Computed values

Formula & Space group & Case & Method & Remark & Result & experiment \\
\hline
ZrNbSi2Bi2 & P4mm & -2.4% uniaxial strain along [001] & r²SCAN & - & unit-cell edge length a 3.796 Å; lattice parameter c 8.471 Å; density 8.955 g/cm³; mean nearest-neighbor separation 2.795 Å; d$_{min}$(Si–first shell) 2.684 Å; distance from silicon to the furthest atom in its first coordination sphere 2.794 Å & - \\
OsRuAs4 & P2/m & - & r²SCAN & - & unit-cell edge length a 5.427 Å; unit-cell edge length b 3.023 Å; lattice parameter c 6.207 Å; density 9.635 g/cm³; mean nearest-neighbor separation 2.456 Å; interaxial angle β in the conventional cell 90.07 ° & - \\
LaSbS2Br2 & P21/c & - & B3LYP & it relaxed far from the starting structure & unit-cell edge length a 8.815 Å; unit-cell edge length b 9.489 Å; lattice parameter c 20.598 Å; unit cell parameter beta 102.85 ° & - \\
Pb2CdS2Se & P3m1 & - & r²SCAN & - & unit-cell edge length a 4.150 Å; lattice parameter c 10.18 Å; density 7.325 g/cm³; mean nearest-neighbor separation 2.885 Å & - \\
FeNi$_{6}$ & R-3m & - & r²SCAN & - & unit-cell edge length a 2.475 Å; lattice parameter c 42.45 Å; density 9.028 g/cm³; mean nearest-neighbor separation 2.464 Å & - \\
C$_{14}$H$_{10}$N$_{4}$O$_{4}$ & P-1 & - & HSE06+D3 & - & unit-cell edge length a 3.743 Å; unit-cell edge length b 7.562 Å; lattice parameter c 12.27 Å; density 1.471 g/cm³; mean nearest-neighbor separation 1.137 Å; d$_{min}$(N–first shell) 1.154 Å & a = 3.684, b = 7.582, c = 12.451 Å (single crystal, 298 K, single-crystal X-ray diffraction, on the paper's own axes) \\
Mn$_{3}$HgTe$_{4}$ & P1 & under uniaxial strain of -1.5% in the [010] direction & r²SCAN & - & unit-cell edge length a 4.520 Å; unit-cell edge length b 7.286 Å; lattice parameter c 7.828 Å; density 5.641 g/cm³; mean nearest-neighbor separation 2.735 Å; d$_{min}$(Hg–first shell) 2.832 Å & - \\
Cr$_{4}$AlB$_{6}$ MAB phase & - & - & r²SCAN & - & unit-cell edge length a 2.931 Å; unit-cell edge length b 21.24 Å; lattice parameter c 2.917 Å & - \\
Fe2Pd3Au & P4/mmm & - & r²SCAN & - & unit-cell edge length a 2.757 Å; lattice parameter c 11.49 Å; density 11.94 g/cm³; mean nearest-neighbor separation 2.661 Å; minimum nearest-neighbour distance 2.633 Å & - \\
W3GaC2 & P63/mmc & -2.4% biaxial strain in the (0001) plane & r²SCAN & - & unit-cell edge length a 2.992 Å; lattice parameter c 18.75 Å; density 14.75 g/cm³; mean nearest-neighbor separation 2.225 Å; d$_{min}$(Ga–first shell) 2.773 Å; distance from gallium to the furthest atom in its first coordination sphere 2.992 Å & - \\
Ti$_{2}$NbCo & P4/mmm & - & r²SCAN & - & unit-cell edge length a 3.006 Å; lattice parameter c 6.718 Å; density 6.771 g/cm³; mean nearest-neighbor separation 2.645 Å; minimum nearest-neighbour distance 2.576 Å & - \\
V$_{3}$NbCo$_{2}$ & P4/mmm & - & GGA-PBEsol & - & unit-cell edge length a 2.999 Å; lattice parameter c 8.546 Å; density 7.853 g/cm³; mean nearest-neighbor separation 2.532 Å; average distance from V to its 14 nearest neighbors 2.725 Å & - \\
szomolnokite (FeSO$_{4}$·H$_{2}$O) & - & - & r²SCAN & - & unit-cell edge length a 6.981 Å; unit-cell edge length b 7.641 Å; lattice parameter c 7.601 Å; unit cell parameter beta 115.93 ° & a = 7.086, b = 7.55 Å (295 K, synchrotron powder X-ray diffraction, on the paper's own axes) \\
GeSi2C3 & P3m1 & - & r²SCAN+rVV10 & - & unit-cell edge length a 2.778 Å; lattice parameter c 10.47 Å; density 3.913 g/cm³; mean nearest-neighbor separation 1.820 Å & - \\
Mg$_{3}$Ir$_{3}$ZnGa$_{2}$ & P-62m & Pt-on-Ir substitution, site fraction 1/9 & r²SCAN & - & unit-cell edge length a 7.313 Å; lattice parameter c 2.872 Å; mean dopant–neighbour distance over the 13 closest atoms 2.819 Å; lattice volume change on a per-atom basis 0.503 % & - \\
Sc$_{2}$SSe$_{2}$ & Immm & P = 1 GPa & r²SCAN & - & unit-cell edge length a 3.721 Å; unit-cell edge length b 5.382 Å; lattice parameter c 11.41 Å; density 4.067 g/cm³; mean nearest-neighbor separation 2.623 Å; d$_{min}$(Sc–first shell) 2.590 Å & - \\
cubic CaTiO3 & Pm-3m & - & PBE0 & - & unit-cell edge length a 3.842 Å & a = 3.81 Å (perovskite (E2_1), indexed as cubic perovskite type) \\
NbV$_{3}$Mo$_{2}$Si$_{2}$ & Pmm2 & under uniaxial strain of +1.5% in the [010] direction & r²SCAN & - & unit-cell edge length a 4.775 Å; unit-cell edge length b 4.967 Å; lattice parameter c 4.772 Å; density 7.244 g/cm³; mean nearest-neighbor separation 2.471 Å; d$_{min}$(Mo–first shell) 2.468 Å & - \\
Sc2IrCoGa4 & Amm2 & -1% biaxial strain in the (001) plane & r²SCAN & - & unit-cell edge length a 6.523 Å; unit-cell edge length b 4.046 Å; lattice parameter c 9.633 Å; density 8.098 g/cm³; mean nearest-neighbor separation 2.519 Å; d$_{min}$(Ir–first shell) 2.525 Å & - \\
rock-salt SrO & Fm-3m & - & rev-vdW-DF2 & - & unit-cell edge length a 5.154 Å & a = 5.13 Å (NaCl type (B1)) \\
cubic Laves phase NpIr$_{2}$ & - & Sr-on-Np substitution, site fraction 1/8 & GGA-PBEsol & - & unit-cell edge length a 7.479 Å; mean dopant–neighbour distance over the 16 closest atoms 3.194 Å; lattice volume change on a per-atom basis 1.065 % & - \\
Hf$_{3}$TaCu$_{4}$ & P4/mmm & - & GGA-PBEsol & - & unit-cell edge length a 3.177 Å; lattice parameter c 12.55 Å; density 12.72 g/cm³; mean nearest-neighbor separation 2.727 Å & - \\
ZrTiNi2Ge4 & P4mm & Bi substituting for Ge (site 1 of 3), 1 in 16 & r²SCAN & - & unit-cell edge length a 3.773 Å; lattice parameter c 8.820 Å; mean dopant–neighbour distance over the 4 closest atoms 2.567 Å; lattice volume change on a per-atom basis 2.417 % & - \\
Co$_{5}$Cu & P-6m2 & - & GGA-PBEsol & - & unit-cell edge length a 2.459 Å; lattice parameter c 12.03 Å; density 9.441 g/cm³; mean nearest-neighbor separation 2.418 Å; average distance from Cu to its 12 nearest neighbors 2.494 Å & - \\
Cs$_{2}$GeF$_{2}$Cl$_{4}$ & I4/mmm & - & r²SCAN & - & unit-cell edge length a 7.055 Å; lattice parameter c 10.29 Å; density 3.361 g/cm³; mean nearest-neighbor separation 2.424 Å; d$_{min}$(Ge–first shell) 1.801 Å; distance from germanium to the furthest atom in its first coordination sphere 1.801 Å & - \\
GeS$_{2}$ & P3$_{1}$21 & - & HSE & - & unit-cell edge length a 5.913 Å; lattice parameter c 7.010 Å; density 3.209 g/cm³; mean nearest-neighbor separation 2.227 Å; d$_{min}$(Ge–first shell) 2.227 Å; distance from germanium to the furthest atom in its first coordination sphere 2.239 Å & GeS2 (orthorhombic, Fdd2): density = 2.94 g/cm³ (single crystal) \\
Co3NiCu4 & P3m1 & - & r²SCAN & - & unit-cell edge length a 2.483 Å; lattice parameter c 16.75 Å & - \\
TiCu2 & P6/mmm & - & r²SCAN & - & unit-cell edge length a 4.218 Å; lattice parameter c 2.528 Å; density 7.458 g/cm³; mean nearest-neighbor separation 2.466 Å & - \\
La$_{4}$O$_{4}$TeS & Cmmm & (100) in-plane biaxial strain of +1.6% & r²SCAN & - & unit-cell edge length a 5.685 Å; unit-cell edge length b 13.11 Å; lattice parameter c 5.829 Å; density 5.955 g/cm³; mean nearest-neighbor separation 2.605 Å; d$_{min}$(La–first shell) 2.380 Å & - \\
MgNiGaO4 & Imma & -0.5% biaxial strain in the (100) plane & r²SCAN & - & unit-cell edge length a 5.853 Å; unit-cell edge length b 5.875 Å; lattice parameter c 7.983 Å; density 5.244 g/cm³; mean nearest-neighbor separation 1.890 Å; d$_{min}$(Mg–first shell) 2.021 Å & - \\
HfSSe & C2/m & P = 1.5 GPa & r²SCAN+D3(BJ) & - & unit-cell edge length a 24.32 Å; unit-cell edge length b 3.659 Å; lattice parameter c 6.325 Å; density 7.046 g/cm³; mean nearest-neighbor separation 2.566 Å; d$_{min}$(Se–first shell) 2.644 Å & - \\
PbSnSeS & Pmm2 & - & r²SCAN & - & unit-cell edge length a 4.210 Å; unit-cell edge length b 6.021 Å; lattice parameter c 8.650 Å; density 6.618 g/cm³; mean nearest-neighbor separation 2.875 Å; d$_{min}$(Sn–first shell) 2.727 Å & - \\